{"compound": "zinc-blende cuprous bromide", "method": "r²SCAN shifted to the HSE06 gap", "long-wavelength refractive index": 2.11, "optical dielectric constant": 4.46, "n(589 nm)": 2.28, "threshold energy for direct absorption of 1 per micrometer [eV]": 2.21, "calculated absorption onset energy minus bandgap [eV]": 0.01, "threshold energy for direct absorption of 10 per micrometer [eV]": 4.30, "experimental value": "refractive index = 2.12 (printed as n_e), electronic permittivity = 4.4"}
{"compound": "K2ScGaBr6", "space_group": "No. 148", "method": "r²SCAN+rVV10 shifted to the HSE06 gap", "long-wavelength refractive index": 1.92, "optical dielectric constant": 3.69, "n(589 nm)": 2.01, "long-wavelength birefringence": 0.036, "Δn(589 nm)": 0.041, "ν_d": 14}
{"compound": "β-magnesium molybdate", "method": "r²SCAN shifted to the HSE06 gap", "long-wavelength refractive index": 1.94, "optical dielectric constant": 3.75, "n(589 nm)": 1.98, "long-wavelength birefringence": 0.033, "Δn(589 nm)": 0.037, "ν_d": 30, "experimental value": "refractive index = 1.84 (powder, at 589 nm, greatest principal value, grain immersion in white light)"}
{"compound": "C13H17BO3", "space_group": "No. 2", "method": "r²SCAN+rVV10 shifted to the HSE06 gap", "long-wavelength refractive index": 1.65, "optical dielectric constant": 2.73, "n(589 nm)": 1.68, "long-wavelength birefringence": 0.289, "Δn(589 nm)": 0.331, "ν_d": 28}
{"compound": "CaMg30VO32", "space_group": "No. 123", "method": "r²SCAN+U shifted to the HSE06 gap", "long-wavelength refractive index": 1.72, "optical dielectric constant": 2.95, "n(589 nm)": 1.74, "long-wavelength birefringence": 0.001, "Δn(589 nm)": 0.001, "ν_d": 60}
{"compound": "PbGaBrCl4", "space_group": "C2/m", "method": "r²SCAN+rVV10 shifted to the HSE06 gap", "long-wavelength refractive index": 1.83, "optical dielectric constant": 3.33, "n(589 nm)": 1.88, "long-wavelength birefringence": 0.082, "Δn(589 nm)": 0.091, "ν_d": 23}
{"compound": "GaSCl", "space_group": "No. 31", "method": "r²SCAN+rVV10 shifted to the HSE06 gap", "long-wavelength refractive index": 2.06, "optical dielectric constant": 4.24, "n(589 nm)": 2.12, "long-wavelength birefringence": 0.045, "Δn(589 nm)": 0.057, "ν_d": 25}
{"compound": "BaY2Si2O7F2", "space_group": "No. 2", "method": "r²SCAN shifted to the HSE06 gap", "long-wavelength refractive index": 1.70, "optical dielectric constant": 2.90, "n(589 nm)": 1.72, "long-wavelength birefringence": 0.017, "Δn(589 nm)": 0.018, "ν_d": 67}
{"compound": "ZnNiSnF6", "space_group": "No. 149", "method": "r²SCAN+U shifted to the HSE06 gap", "long-wavelength refractive index": 1.67, "optical dielectric constant": 2.79, "n(589 nm)": 1.70, "long-wavelength birefringence": 0.002, "Δn(589 nm)": 0.003, "ν_d": 30}
{"compound": "rhombohedral tetraboron carbide", "method": "r²SCAN shifted to the HSE06 gap", "long-wavelength refractive index": 2.74, "optical dielectric constant": 7.50, "n(589 nm)": 2.90, "long-wavelength birefringence": 0.306, "Δn(589 nm)": 0.353, "threshold energy for direct absorption of 1 per micrometer [eV]": 2.74, "experimental value": "refractive index = 3.19 (at 18500 nm)"}
{"compound": "MnTiWO6", "space_group": "No. 163", "method": "r²SCAN+U shifted to the HSE06 gap", "long-wavelength refractive index": 2.33, "optical dielectric constant": 5.41, "n(589 nm)": 2.45, "long-wavelength birefringence": 0.158, "Δn(589 nm)": 0.166, "ν_d": 13}
{"compound": "Ca5Nb4O15", "space_group": "No. 164", "method": "r²SCAN shifted to the HSE06 gap", "long-wavelength refractive index": 2.11, "optical dielectric constant": 4.47, "n(589 nm)": 2.17, "long-wavelength birefringence": 0.083, "Δn(589 nm)": 0.091, "ν_d": 26}
{"compound": "RbAgNpS3", "space_group": "No. 63", "method": "r²SCAN+rVV10 shifted to the HSE06 gap", "long-wavelength refractive index": 2.40, "optical dielectric constant": 5.77, "n(589 nm)": 2.82, "long-wavelength birefringence": 0.321, "Δn(589 nm)": 0.730, "threshold energy for direct absorption of 1 per micrometer [eV]": 2.07}
{"compound": "Cs2AlP3O10", "space_group": "No. 14", "method": "r²SCAN shifted to the HSE06 gap", "long-wavelength refractive index": 1.56, "optical dielectric constant": 2.42, "n(589 nm)": 1.57, "long-wavelength birefringence": 0.005, "Δn(589 nm)": 0.005, "ν_d": 81}
{"compound": "K3Mn2Cl2F5", "space_group": "No. 139", "method": "r²SCAN+U shifted to the HSE06 gap", "long-wavelength refractive index": 1.55, "optical dielectric constant": 2.40, "n(589 nm)": 1.56, "long-wavelength birefringence": 0.028, "Δn(589 nm)": 0.030, "ν_d": 61}
{"compound": "SrCa4O5", "space_group": "No. 12", "method": "r²SCAN shifted to the HSE06 gap", "long-wavelength refractive index": 1.82, "optical dielectric constant": 3.31, "n(589 nm)": 1.85, "long-wavelength birefringence": 0.001, "Δn(589 nm)": 0.000, "ν_d": 42}
{"compound": "HgZnS2", "space_group": "No. 26", "method": "r²SCAN shifted to the HSE06 gap", "long-wavelength refractive index": 2.52, "optical dielectric constant": 6.37, "n(589 nm)": 2.76, "long-wavelength birefringence": 0.059, "Δn(589 nm)": 0.154, "threshold energy for direct absorption of 1 per micrometer [eV]": 1.71}
{"compound": "ZnBe2Te3", "space_group": "No. 9", "method": "r²SCAN shifted to the HSE06 gap", "long-wavelength refractive index": 2.65, "optical dielectric constant": 7.04, "n(589 nm)": 2.83, "long-wavelength birefringence": 0.017, "Δn(589 nm)": 0.022, "ν_d": 12}
{"compound": "RaSr2Bi2", "space_group": "No. 164", "method": "r²SCAN shifted to the HSE06 gap with spin–orbit coupling", "long-wavelength refractive index": 2.95, "optical dielectric constant": 8.72, "n(589 nm)": 3.42, "long-wavelength birefringence": 0.078, "Δn(589 nm)": 0.461, "threshold energy for direct absorption of 1 per micrometer [eV]": 1.16}
{"compound": "Li4CuAl3O8", "space_group": "No. 166", "method": "r²SCAN shifted to the HSE06 gap", "long-wavelength refractive index": 1.94, "optical dielectric constant": 3.75, "n(589 nm)": 2.06, "long-wavelength birefringence": 0.224, "Δn(589 nm)": 0.336, "ν_d": 7.5}
{"compound": "CsNa2NbO4", "space_group": "No. 121", "method": "r²SCAN shifted to the HSE06 gap", "long-wavelength refractive index": 1.74, "optical dielectric constant": 3.01, "n(589 nm)": 1.76, "long-wavelength birefringence": 0.013, "Δn(589 nm)": 0.013, "ν_d": 40}
{"compound": "CsCr2ThO8", "space_group": "No. 2", "method": "r²SCAN+U shifted to the HSE06 gap", "long-wavelength refractive index": 1.87, "optical dielectric constant": 3.51, "n(589 nm)": 2.18, "long-wavelength birefringence": 0.033, "Δn(589 nm)": 0.341, "threshold energy for direct absorption of 1 per micrometer [eV]": 2.13}
{"compound": "MgB4 (magnesium tetraboride)", "space_group": "No. 62", "method": "r²SCAN shifted to the HSE06 gap", "long-wavelength refractive index": 3.22, "optical dielectric constant": 10.3, "n(589 nm)": 3.51, "long-wavelength birefringence": 0.497, "Δn(589 nm)": 0.796, "threshold energy for direct absorption of 1 per micrometer [eV]": 1.11}
{"compound": "SrAl2(SeO3)4", "space_group": "No. 2", "method": "r²SCAN shifted to the HSE06 gap", "long-wavelength refractive index": 1.83, "optical dielectric constant": 3.34, "n(589 nm)": 1.86, "long-wavelength birefringence": 0.132, "Δn(589 nm)": 0.142, "ν_d": 42}